DFT results

* AlInP2 in P-4m2, no. 115: GGA-PBEsol lowest ω_opt(Γ) (< 0 if imaginary) 58.94 cm-1
* AgNaF2 in R-3m, no. 166: LDA average volume per atom 14 Å³ per atom
* SrBi2 in Cmcm: r2SCAN+rVV10 total DOS at the Fermi energy calculated with SOC 0.31 per eV per atom
* ZnPtZr in P-62m, no. 189, using the ZrPtAl cell parameters: HSE (remark: without LO-TO splitting) maximum zone-center phonon frequency (no LO-TO splitting) 207 cm-1
* HfCuYS4 in Imma, no. 74: HSE06 + spin-orbit coupling undoped a-axis Seebeck coefficient at 600 K -20 μV K⁻¹, undoped a-axis Seebeck coefficient at 900 K -95 μV K⁻¹, thermopower S (undoped, b direction, 600 K) -569 μV K⁻¹, thermopower S (undoped, b direction, 900 K) -332 μV K⁻¹, c-axis Seebeck coefficient αc (undoped, T = 600 K) -238 μV K⁻¹, c-axis Seebeck coefficient αc (undoped, T = 900 K) -115 μV K⁻¹
* BaPbF6 in R-3: r²SCAN F 2p orbital occupancy per atom 5.6, occupied F 2p band centre relative to the VBM -1.02 eV
* RbFeCO6Se in R3, no. 146: r2SCAN+U+rVV10 shear modulus μ 26 GPa, E-modulus 65 GPa
* TiSi2-type TiGe2, (100) biaxial strain, ε = -1%: r²SCAN average volume per atom 16 Å³ per atom [experiment: unstrained TiGe2 (Fddd): volume 15.97 Å³/atom (diffraction)]